According to r2SCAN+rVV10, Hg2PCl2 (space group C2/m) has a mean atomic volume of 23.6 A^3/atom.

According to HSE06, RbXeF₅ (space group Cm, monoclinic) has a calculated direct band gap of 5.65 eV.

According to r²SCAN, LaMnCuGe₂ (space group P4/nmm, tetragonal) has a magnetic moment of 0.00 μB/atom.

According to r²SCAN, YNiB₄ (space group Cmmm, orthorhombic) has a mean atomic volume of 9.6 A^3/atom.

At the HSE06 level, LiLuO₂ (space group I4₁/amd, tetragonal) shows a calculated direct band gap of 5.88 eV.

At the r²SCAN level, KInSbH (space group P3m1, trigonal) shows a mean atomic volume of 28.1 A^3/atom.

At the r²SCAN level, Ca₃Fe₂O₅Br₂ (space group Fmm2, orthorhombic) shows a ΔEf of -2.38 eV per atom.

According to revTPSS, YScAlN₃ (space group P3m1, trigonal) has a calculated widest gap in the density of states around EF of 0.315 eV and a calculated gap between the highest occupied and lowest unoccupied levels of 0.315 eV.

At the HSE06@PBE level, a 2D sheet of WS₂ (parallel bilayer, S-on-W stacking) shows a calculated minimum direct band gap of 2.383 eV.

According to PBEsol, WTiN (space group R3m, rhombohedral) has a lowest q = 0 optical phonon frequency ν_opt (minus sign if imaginary) of 178.3 cm⁻¹.

Measurements on Cs2AgBiCl6 (Fm-3m) find a volume of 31.43 Å³/atom (293 K, diffraction). At the BLYP level, elpasolite Cs₂AgBiCl₆ shows a mean atomic volume of 35.1 A^3/atom.

According to r²SCAN, NaReO4 (space group I41/amd) has a mean atomic volume of 15.4 A^3/atom.

At the r²SCAN level, RbLuS₂ (space group P6₃/mmc, hexagonal) shows a bulk modulus of 49 GPa.

According to r2SCAN+rVV10, HfTa₄W (space group P4/mmm, tetragonal) has a ΔEf of 0.05 eV per atom.

At the PBEsol level, TaVMoP3 (space group P-6) shows a mean atomic volume of 14.2 A^3/atom.

At the r²SCAN level, NaLi₄Tc₃O₁₃ (space group P6₃, hexagonal) (spin-paired calculation) shows a density ρ of 2.96 g/cm^3 and a cohesion energy of 4.77 eV per atom.

According to r2SCAN+U fit to orders, CsVF₃ (space group P6₃/mmc, hexagonal) (transition: Néel) has a Weiss temperature θ from a fit to spin-configuration energies of -243 K, a spin-wave bandwidth (total-energy mapping method) of 37 meV and a spin-wave speed c from a spin model fitted to the energies of magnetic orderings of 14.2 km/s.

At the HSE06 with spin-orbit coupling where it matters level, Ca₂HfS₄ (space group Cmmm, orthorhombic) (carriers: electrons) shows an average electron effective mass of 0.53 m_e.

At the GW (G0W0@PBEsol) level, BaK2S2 (space group P-3m1) shows a calculated minimum direct band gap of 4.350 eV.

When V2O3 (R-3c) is measured, the cohesive energy is 6.21 eV per atom (heats of formation). When V2O3 (corundum, R-3c) is measured, the density is 4.87 g/cm³ (given as specific gravity). At the r²SCAN level, V₂O₃ (space group C2/m, monoclinic) shows a density ρ of 3.69 g/cm^3, a decomposition energy (negative if stable) of 168 meV/atom, a cohesion energy of 6.06 eV per atom and a total DOS at the Fermi energy of 0.27 per eV per atom.

According to optB86b-vdW, Li4Bi2Te (space group I4/mmm) has a ΔEf of -0.62 eV per atom.

At the r²SCAN level, La2AlSi2 (space group Cmcm) (remark: the magnetic order is undecided) shows a magnetic moment of 0.12 μB/atom.

According to rev-vdW-DF2, AlBN2 (space group Pm) (+5.4% shear strain between [010] and [100]) has a bulk modulus of 138 GPa.

At the r2SCAN+rVV10 level, K₃Mn₂OsH₉ (space group R3̄m, rhombohedral) shows a magnetic moment of 0.00 μB/atom.

When BaAg2SiSe4 (I-42m) is measured, the band gap is 1.83 eV (tetragonal). At the HSE06 level, BaAg₂SiSe₄ (space group I4̄2m, tetragonal) shows a calculated VBM–CBM gap of 1.24 eV.

At the PBEsol level, the alpha-Ga₂O₃(0001) surface (thickness t = 9.0 Å) shows a surface IP of 6.94 eV.

Experiment gives Ti (P63/mmc) a density of 4.507 g/cm³ (hcp, 293 K) and a = 2.95, c = 4.681 Å (α (hcp), XRD). At the PBEsol level, α-Ti (space group P6₃/mmc, hexagonal) shows a density ρ of 4.779 g/cm^3, a mean nearest-neighbour distance of 2.835 Å, a lattice parameter a of 2.897 Å, a c-axis length of 4.577 Å and an average of the 12 shortest interatomic distances from the Ti site of 2.866 Å.

At the PET-MAD-S 1.6 (machine-learned potential) level, TiRuAgGa (space group I4̄m2, tetragonal) (at the lattice parameters of TiRuAgAl) shows a bulk modulus of 160 GPa.

According to MACE-MPA-0 (machine-learned potential), LaCu₂ (space group P6/mmm, hexagonal) has a ΔEf of -0.22 eV per atom.

Measurements on LaCoO3 (perovskite, R-3c) find a density of 7.3 g/cm³ (from unit-cell volume). At the r2SCAN+U level, LaCoO₃ (space group P1̄, triclinic) shows a density ρ of 7.13 g/cm^3.

According to PET-OMAD-S (machine-learned potential), ScAgSn (space group F4̄3m, cubic) has a ΔEf of -0.51 eV per atom.

According to PBE, In₄O₄SSe (space group Pmmm, orthorhombic) has a calculated VBM–CBM gap of 0.00 eV.